Computed values

Calculations on CaOs4B4 (P42/n, No. 86) (non-spin-polarized) with DFT-PBE yield a density of 12.21 g/cm³, a cohesive energy of 6.99 eV/atom and a states at Fermi level of 0.89 per eV per atom.

With GW (G0W0@PBE), we obtain for zincblende BeS a calculated band gap of 4.41 eV. In the lab, it shows a band gap of 5.5 eV.

Calculations on VOCl2 (C2/c, No. 15) with r²SCAN+rVV10 yield a calculated least direct gap of 1.46 eV.

With r²SCAN+rVV10, we obtain for K2Te3 (Immm, No. 71) a formation energy of -0.85 eV/atom.

With DFT (r2SCAN), we obtain for SrIr2S4 (C2/m, No. 12) a net magnetic moment of 0.00 μB/atom.

With PET-OMat-S (machine-learned potential), we obtain for Li2MgZnH6 (Fm-3m, No. 225) a lowest optical phonon at the zone centre (negative if imaginary) of -609.4 cm⁻¹.

With DFT-PBE, we obtain for Co3NiN (Pm-3m) a calculated band gap of 0.00 eV.

With DFT (r2SCAN), we obtain for MgTiV2N4 (Pnnm, No. 58) a net magnetic moment of 0.00 μB/atom.

Calculations on In2GaAl2N5 (R3m, No. 160) with mBJ yield a hole mass (harmonic mean over directions) of 0.705 m_e.

With DFT-PBEsol, we obtain for AsAlNSb (R3m) (remark: without LO-TO splitting) a highest zone-center phonon frequency of 676 cm-1.

With DFT-PBEsol, we obtain for NaLi3Cl4 (Pm-3m) a highest zone-centre vibration of the computed cell of 285.7 cm⁻¹ and an energy of mixing from NaCl and LiCl in the Fm-3m structure of 30.98 meV/atom.

With optB88-vdW, we obtain for an isolated sheet of InSe (remark: without LO-TO splitting) a highest zone-center phonon frequency of 219 cm-1.

Calculations on Ca2ZnP2 (I4/mmm) with DFT (r2SCAN) yield a volume of 26.0 Å³/atom.

Calculations on Bi4O7 (P212121, No. 19) with DFT (r2SCAN) yield an electronic permittivity of 6.51.

With DFT (r2SCAN), we obtain for Sc3TiFe2Si4 (Cm, No. 8) a net magnetic moment of 0.17 μB/atom.

With DFT (r2SCAN), we obtain for AgSrI (Pnma) a density of 5.40 g/cm³, an energy above competing phases of 216 meV/atom and a cohesive energy of 2.88 eV/atom.

With hybrid DFT (HSE06), we obtain for KBaCrF6 (F-43m, No. 216) a band gap by HSE06 of 6.08 eV.

With DFT-PBE, we obtain for SnGe2SiO8 (Pmmm) a mean distance from Sn to its 6 nearest neighbours of 2.010 Å.

Calculations on Hg2UO4 (C2/m, No. 12) with r²SCAN+rVV10 yield a bulk modulus of 101 GPa.

With DFT (r2SCAN), we obtain for YMgTl (P-62m, No. 189) a density of 6.94 g/cm³, an energy above competing phases of -125 meV/atom, a cohesive energy of 3.09 eV/atom and a states at Fermi level of 0.10 per eV per atom.

With DFT (r2SCAN), we obtain for Tl6TeO12 (R-3, No. 148) a calculated band gap of 0.07 eV.

Calculations on B1 SrS (-1.5% equibiaxial strain in (001)) with DFT-PBEsol yield a bulk modulus of 59 GPa. Experimentally, unstrained SrS (Fm-3m) has a bulk modulus of 58 GPa (powder).

With DFT (r2SCAN), we obtain for Pd2AgGa (I4/mmm, No. 139) a density of 10.68 g/cm³, an energy above competing phases of 88 meV/atom, a cohesive energy of 3.87 eV/atom and a states at Fermi level of 0.23 per eV per atom.

Calculations on LaEuNi2O6 (Pmc21) with DFT-PBE yield a largest atomic moment of 6.10 μB, a magnetisation of 0.00 T, a size of the spin polarisation at Fermi level of 0.0 % and a lead of parallel spins over the best other order of -5 meV per magnetic atom.

Calculations on Ba2LaGaO5 (Pbcm, No. 57) with DD-r²SCANH with spin-orbit coupling yield a calculated band gap of 6.28 eV.

Calculations on TlCrS2 (R-3m) with hybrid DFT (HSE06) yield a calculated band gap of 0.23 eV.

Calculations on Sr2In (Pnma, No. 62) with DFT (r2SCAN) yield a formation energy of -0.42 eV/atom.

Calculations on TlInS2 (C2/c) with DD-RSH-CAM with spin-orbit coupling yield a calculated excess of the least direct gap over the band gap by DD-RSH-CAM of 0.00 eV.

With r²SCAN, we obtain for a 4H-SiC crystal grown at 2200 °C (anion share 1) with Al incorporated at 10^20.27 cm⁻³ a log10 of the holes per cm³ of 19.97, a log10 of the compensating charge per cm³ of 15.96 and a supersaturation of -0.398 eV.

With optB86b-vdW, we obtain for Zn5Te4I2 (P-4m2) a volume of 30.9 Å³/atom.

With PBEsol+D3(BJ), we obtain for c-BP a hole mass (harmonic mean over directions) of 0.278 m_e.

Calculations on delta-AlO(OH) (Pmn21, No. 31) with r²SCAN+U yield a net magnetic moment of 0.00 μB/atom.